Simulation summary

With r2SCAN+rVV10, we obtain for C3H10Br3NSn [P21] a volume per atom of 13 A^3/atom. As measured, it has a volume of 14.41 Å³/atom (diffraction). With DFT (LDA), we obtain for Al₂ZnMg₂ [P2/m] a volume per atom of 18 A^3/atom. Calculations on Na₈CsB₂₁O₃₆ [I4̄] with DFT-r2SCAN yield a volume per atom of 11 A^3/atom. Calculations on SrTeSO6 [R3] with DFT (LDA) yield a volume per atom of 20 A^3/atom. Calculations on Al2NP [Pmma] with BEEF-vdW yield a volume per atom of 15 A^3/atom. Calculations on ZnPt₈Pd₂ [C2/m] with DFT-r2SCAN yield a volume per atom of 15 A^3/atom. With DFT-r2SCAN, we obtain for Mn2AuCuN [P4/mmm] a volume per atom of 13 A^3/atom. Calculations on orthorhombic ZnSiN₂ [Pna2₁] with MS2 yield a volume per atom of 10 A^3/atom. With r2SCAN+rVV10, we obtain for CoPt2IrTe6 [R3m] a volume per atom of 23 A^3/atom. Calculations on RuGdEuH₆ [F4̄3m] with DFT-r2SCAN yield a volume per atom of 11 A^3/atom. With DFT-r2SCAN, we obtain for TiNbZn [Fmm2] a volume per atom of 16 A^3/atom. With DFT-PBEsol, we obtain for La₂O₃ [R3̄c] a volume per atom of 17 A^3/atom. When La2O3 (Ia-3) is measured, the volume is 18.62 Å³/atom (diffraction). With DFT-r2SCAN, we obtain for Tl2HSBr [P21/m] (-2% uniaxial strain along [100]) a volume per atom of 27 A^3/atom. Calculations on ZrNbSi2Bi2 [P4mm] with DFT-r2SCAN yield a volume per atom of 21 A^3/atom. Calculations on ZnLuAlSe4 [I-4] (at 1 GPa) with PET-OMAD-S (machine-learned potential) yield a volume per atom of 23 A^3/atom. Calculations on MoTe₂O₇ [P2₁/c] with DFT-r2SCAN yield a volume per atom of 15 A^3/atom. As measured, it has a volume of 14.65 Å³/atom (diffraction).